Calculated properties

Calculations on CaMgScIn in F-43m with PBEsol yield a lowest optical phonon at the zone centre (negative if imaginary) of 125.0 cm⁻¹.
Calculations on trigonal Pr2O3(0001) on a hexagonal WSe2(0001) substrate with r2SCAN+rVV10 with HSE06 band edges (remark: 4f levels left out) yield a valence offset (film less substrate) of -1.71 eV and a conduction offset (film less substrate) of 2.07 eV.
With HSE06 + SOC, we obtain for CaMg2Sb2 in P-3m1 a undoped Seebeck coefficient (a, 600 K) of -529 μV/K, a undoped Seebeck coefficient (a, 900 K) of -384 μV/K, a undoped Seebeck coefficient (c, 600 K) of 717 μV/K and a undoped Seebeck coefficient (c, 900 K) of 461 μV/K.
Calculations on holes in ZnInAlTeSe3 in P1 with r2SCAN + SOC yield a Seebeck coefficient at 600 K (doping 1e+18 per cm³) of 589 μV/K, a Seebeck coefficient at 600 K (doping 1e+19 per cm³) of 394 μV/K, a Seebeck coefficient at 600 K (doping 1e+20 per cm³) of 218 μV/K and a Seebeck coefficient at 600 K (doping 1e+21 per cm³) of 96 μV/K.
With r2SCAN+rVV10 with HSE06 band edges, we obtain for cubic BaTe(100) on a tetragonal SrO2(001) substrate, lattice match 2 a valence offset (film less substrate) of 1.79 eV and a conduction offset (film less substrate) of -0.868 eV.
With G0W0@r2SCAN, we obtain for CaB2O4-IV (start: r²SCAN) a least direct gap by G0W0 from r2SCAN of 10.15 eV and an excess of the least direct gap over the band gap by G0W0 from r2SCAN of 0.00 eV.
Calculations on Ba3Ga2Sb4 in C2/c with r2SCAN+rVV10 yield an elastic constant (C44) of 13.4 GPa, an elastic constant (C55) of 11.1 GPa, an elastic constant (C66) of 19.1 GPa, an elastic constant (C15) of -4.4 GPa, an elastic constant (C25) of -3.0 GPa and an elastic constant (C35) of 8.6 GPa.
With r²SCAN, we obtain for In2WN4 in Fd-3m a volume of 13 Å³/atom.
With r2SCAN with the coupling to phonons, we obtain for Li4IrN2 in P63/mmc a Sommerfeld coefficient γ in r2SCAN of 5.07 mJ/(mol K²).
With r2SCAN+U, we obtain for CoTi4(PO4)6 in R-3 an electrons per atom (filled shells, Co 3d) of 7.1, a band centre from the valence band top (filled shells, Co 3d) of -2.62 eV, an electrons per atom (filled shells, Ti 3d) of 1.9, a band centre from the valence band top (filled shells, Ti 3d) of -4.03 eV, an electrons per atom (filled shells, P 3p) of 1.0 and a band centre from the valence band top (filled shells, P 3p) of -5.32 eV.
Calculations on In2CrO3 in P-1 with r2SCAN+U yield a volume of 15 Å³/atom.
Calculations on K2CrRh2S6 in C2/m with HSE06 yield a theoretical gap of one spin of 2.76 eV.
Calculations on YRh4O8 in R-3m with r²SCAN yield a mean Bader basin volume (Y) of 12.9 Å³, a mean Bader basin volume (Rh) of 12.0 Å³ and a mean Bader basin volume (O) of 13.0 Å³.
Calculations on Sr2Ag4AuZn3 in P-4m2 with r²SCAN yield a colour CIELAB (L*) of 91, a colour CIELAB (a*) of -1, a colour CIELAB (b*) of 1 and a colour CIELAB (C*) of 1.
Calculations on SrCaAu2As2 in P-3m1 with r²SCAN yield a volume of 24 Å³/atom.
Calculations on SrY2O4 in Pnma with HSE06 yield a theoretical least direct gap of 5.31 eV and a theoretical band gap with spin-orbit coupling of 5.31 eV. Experiment gives SrY2O4 (Pnma) a band gap of 6.1 eV (vacuum-ultraviolet reflectance).
With r2SCAN+D3(BJ), we obtain for a sheet of Hf2SnSe6 in P-31m (4 layers) a cleavage energy of 0.3 J/m2.
Calculations on Y2Zn2In3 in Cmcm with r²SCAN yield a unscreened plasma energy of free electrons of 3.06 eV, a least unscreened plasma energy over polarisations of 2.31 eV, a lowest plasmon of 12.51 eV, a sunlight absorbed by an opaque piece of 42 %, a daylight through a 10 nm film of 17 % and a width of hyperbolic range of 0.00 eV.
With r2SCAN+rVV10 with HSE06 band edges, we obtain for the La self-interstitial in La3Au3Bi4 in I-43d a unpaired electrons (charge +4) of 1 and a unpaired electrons (charge +2) of 1.
Calculations on alpha-quartz-type GaAsO4 with optB86b-vdW yield an elastic constant C33 of 98.7 GPa, an elastic constant C44 of 26.0 GPa and an elastic constant C66 of 15.6 GPa. In the lab, it shows a C33 of 103.5 GPa (single crystal, Brillouin spectroscopy), a C44 of 30.7 GPa (single crystal, Brillouin spectroscopy) and a C66 of 19.1 GPa (by Brillouin spectroscopy, on a single crystal).
Calculations on Hf3Ni2PdAl3 in P-62m with r²SCAN yield a wavelength (dip in reflectance) of 740 nm and a reflectance (dip in reflectance) of 52 %.
Calculations on a neutral Sr vacancy in Sr2TaO3N in Cmcm (Sr-rich) with r²SCAN yield a defect formation energy of 6.5 eV.
Calculations on CuClF in Pmmn with r2SCAN+U+rVV10 yield an energy above hull of 59 meV/atom and a density of 3.77 g/cm³.
With r2SCAN+U+rVV10 shifted to the HSE06 gap, we obtain for KBiNiBr6 in P312 a refractive index at 589 nm (across c) of 2.11 and a refractive index at 589 nm (along c) of 2.02.
Calculations on GaVO3 in Pnma with HSE06 yield a sizes of the largest moments within atomic spheres (V) of 1.52 μB.
With HSE06, we obtain for β-Ag2CO3 a theoretical band gap of 2.2 eV. As measured, Ag2CO3 (monoclinic, P21/m) has a band gap of 2.5 eV.
With PBEsol, we obtain for HfW2N2 in Immm an energy of formation of -0.7 eV/atom.
Calculations on Mn3NiIr12 in P4/mmm with r²SCAN yield a mean Bader basin volume (Mn) of 8.9 Å³, a mean Bader basin volume (Ni) of 9.5 Å³ and a mean Bader basin volume (Ir) of 15.4 Å³.
With SOGGA, we obtain for TlRuCrO6 in P312 (remark: doubtful) a net moment of 0.1 μB/atom.
Calculations on BaGdCl5 in C2/c with r2SCAN+rVV10 yield a shear modulus of 18.4 GPa, a Young's modulus of 48.6 GPa, a Poisson ratio of 0.32, a density of 4.37 g/cm³, a hydrostatic bulk modulus of 44.5 GPa and a universal anisotropy index of 0.77.
With r²SCAN, we obtain for Yb4Rh7As6 in Im-3m an interband ε2 (0.5 eV) of 67, an interband ε2 (0.75 eV) of 37, an interband ε2 (1 eV) of 32, an interband ε2 (1.25 eV) of 30, an interband ε2 (1.5 eV) of 25 and an interband ε2 (2 eV) of 17.
Calculations on K6CdTe4 in P63mc with r2SCAN+rVV10 yield an energy of formation of -1.2 eV/atom.